PBE0 gives BaCd$_2$WO$_6$ (R3, No. 146) a theoretical energy band gap of 4.7 eV.

PBE gives TaNiP (Pnma, No. 62) a cell volume per atom of 13 Å³/atom.

vdW-DF-cx gives GaB$_3$N$_2$P$_2$ (P-6m2, No. 187) a directionally averaged hole effective mass (harmonic mean) of 0.210 m_e.

r2SCAN+rVV10 gives SnMo$_6$Se$_8$ Chevrel phase a theoretical density of 7.04 g cm⁻³, an energy relative to competing phases of 31 meV per atom, a cohesive energy (E$_{coh}$) of 4.65 eV/atom and a DOS at the Fermi level of 0.43 per eV per atom.

r²SCAN gives NaAgAl$_2$S$_4$ (I-4, No. 82) a theoretical density of 2.96 g cm⁻³ and a cohesive energy (E$_{coh}$) of 4.03 eV/atom.

LDA gives TiAg$_2$In (Fm-3m, No. 225) a lowest optical-branch frequency at the BZ center (negative for an imaginary mode) of 116.0 cm^-1.

PBE gives Na3YBr6 (C2/m) a total magnetic moment per atom of 0.0 μB/atom.

r²SCAN predicts that caesium dimolybdate (Cmce, No. 64) has a cell volume per atom of 21 Å³/atom. As measured, Cs2Mo2O7 (P21/c) has a volume of 19.39 Å³/atom (293 K, diffraction).

PBEsol, from the optical spectrum predicts that YCBr (C2/m, No. 12) (wavelength: 633, thickness: 10) has an intraband plasma energy ħω_p of 3.71 eV.

CHGNet 0.3.0 (machine-learned potential) gives IGZO (R3m, No. 160) a lowest optical-branch frequency at the BZ center (negative for an imaginary mode) of 80.40 cm^-1.

LAK gives omega-phase titanium (external pressure of 3 GPa) a ⟨v$_F$⟩ of 2.031 10⁵ m/s.

r2SCAN+U gives KLaCo$_2$O$_5$ (P4/mmm, No. 123) a total magnetic moment per atom of 0.0 μB/atom.

VASP (PBE+U) gives the Sr defect in 3e16 cm⁻³ doped Ga$_{18}$In$_{18}$N$_{36}$ of thickness 400 nm an energy level above the valence-band maximum (VBM) of 0.7751 eV, a voltage under open-circuit conditions of 1.10 V and a log10(J$_{dark}$) of -13.0 A/cm².

r2SCAN+U gives magnesioferrite (magnesium ferrite) a cell volume per atom of 11 Å³/atom. Experiment gives MgFe2O4 (Fd-3m) a volume of 10.43 Å³/atom (diffraction).

r²SCAN predicts that Ca$_3$Y$_4$Te$_5$Cl$_8$ (C2/m, No. 12) has a theoretical density of 3.45 g cm⁻³, an energy relative to competing phases of 53 meV per atom and a cohesive energy (E$_{coh}$) of 4.46 eV/atom.

r²SCAN gives CeRuC$_2$ (Cmcm, No. 63) a total magnetic moment per atom of 0.0 μB/atom.

PBE gives BeZnS2 (P-4m2) a cell volume per atom of 17 Å³/atom.

PBEsol predicts that D022 titanium trialuminide has an out-of-plane (c-axis) ρλ product of 14.66 10⁻¹⁶ Ω m².

r2SCAN+rVV10 gives HgMn$_3$Te$_4$ (I-42m, No. 121) a theoretical density of 5.73 g cm⁻³ and a cohesive energy (E$_{coh}$) of 3.08 eV/atom.

r²SCAN gives the lithium copper iron oxide LiCuFe4O8 (R3m, #160) a cell volume per atom of 10 Å³/atom.

PBE gives Rb$_4$OBr$_2$ (I4/mmm, No. 139) a total magnetic moment per atom of 0.0 μB/atom.

HSE06 gives SrMgHF$_3$ (Cmc2$_1$, No. 36) a theoretical smallest valence-to-conduction band separation at the same k-point of 7.08 eV, a theoretical density of 3.55 g cm⁻³ and an energy relative to competing phases of 34 meV per atom.

r²SCAN predicts that La$_2$NiN$_2$ (I4/mmm, No. 139) has an enthalpy of formation of -1.3 eV/atom.

r2SCAN+rVV10 gives K$_3$Pt$_2$Tl$_3$ (P-62m, No. 189) a theoretical density of 7.56 g cm⁻³, an energy relative to competing phases of 80 meV per atom, a cohesive energy (E$_{coh}$) of 2.89 eV/atom and a DOS at the Fermi level of 0.31 per eV per atom.